DFT results

- zinc-blende gallium monoarsenide [F-43m], C_As–Si_Ga: HSE06 Eb (EF at the VBM, positive if bound) 0.46 eV, Eb (EF at midgap, positive if bound) 0.46 eV, Eb (EF at the CBM, positive if bound) 0.46 eV, Eb (neutral pair from neutral constituents, positive if bound) 1.81 eV
- Zr4Ir [I4/m]: r²SCAN elastic stiffness C16 17.1 GPa
- alpha-dinitrogen tetraoxide: r2SCAN+rVV10 shortest N–O bond length 1.19 Å
- PbClF(001) (P4/nmm)/BaHfN2(001) (P4/nmm) interface: r2SCAN+rVV10 work of separation 0.509 J/m2, minimum distance across the interface d_min 3.18 Å, interfacial dipole shift 1.51 eV
- orthorhombic cadmium diphosphide (CdP2) [Pna21]: r²SCAN maximum polar LO phonon wavenumber 465 cm⁻¹
- cubic strontium difluoride [Fm-3m]: a hybrid's calculation of manganese's light (HSE06 ΔSCF on r2SCAN+U's structure, scaled to measurement) Eem(Mn²⁺) 2.43 eV
- monoclinic ordered Cd2Ge0.5Si0.5O4 [P2/m], (010) in-plane biaxial strain of +0.8%: r²SCAN CBM effective mass 0.20 m0
- orthorhombic Zr2Zn3Al [Fmmm]: r²SCAN number of electrons in occupied 4d states per Zr atom 3.5, centroid of the occupied Zr 4d PDOS (EF = 0) -1.74 eV, number of electrons in occupied 3d states per Zn atom 9.9, centroid of the occupied Zn 3d PDOS (EF = 0) -7.27 eV, number of electrons in occupied 3p states per Al atom 3.0, centroid of the occupied Al 3p PDOS (EF = 0) -2.56 eV
- orthorhombic YSc2Al [Immm]: r²SCAN elastic stiffness C44 25.5 GPa, elastic stiffness C55 58.7 GPa, elastic stiffness C66 61.3 GPa
- monoclinic RhPSe [P21/c]: r2SCAN shifted to the HSE06 gap n (λ = 589 nm, E nearly ⊥ bc) 4.64, refractive index along the b axis at 589 nm 5.03, refractive index at 3° from [001] at a wavelength of 589 nm 5.29
- YIrGe2 [Immm]: r²SCAN shortest Ir–Ge bond length 2.45 Å, NN Ge–Ge separation 2.47 Å, shortest Y–Ge bond length 2.94 Å, shortest Y–Ir bond length 3.17 Å
- La4CuIn12 [Im-3m]: r²SCAN (remark: metallic, and in good metals electrons carry most of the heat) B/G 1.87, vl 3.67 km s⁻¹, transverse elastic wave velocity vt 2.05 km s⁻¹, average speed of sound 2.28 km s⁻¹, Debye temperature (ΘD) 229 K, minimum lattice contribution to the thermal conductivity 0.49 W m-1 K-1